Calculated properties

r²SCAN+D3(BJ) predicts that wurtzite ZnTe (remark: doubtful: it includes the strain energy of another functional's geometry) has a formation enthalpy of -0.54 eV atom⁻¹. As measured, ZnTe (F-43m) has a formation enthalpy of -119 kJ/mol, or -0.618 eV per atom (at 298 K).
LAK predicts that ferroelectric LiTaO3 [R3c] has a formation enthalpy of -3.06 eV atom⁻¹. In the lab, LiTaO3 (R3c) shows a formation enthalpy of -1419.2 kJ/mol (hexagonal, 298 K).
r²SCAN+rVV10 predicts that monoclinic Nb2SeI5 [#9] has a formation enthalpy of -0.65 eV atom⁻¹.
r²SCAN+rVV10 gives rhombohedral KVWBr6 [#146] a formation enthalpy of -1.00 eV atom⁻¹.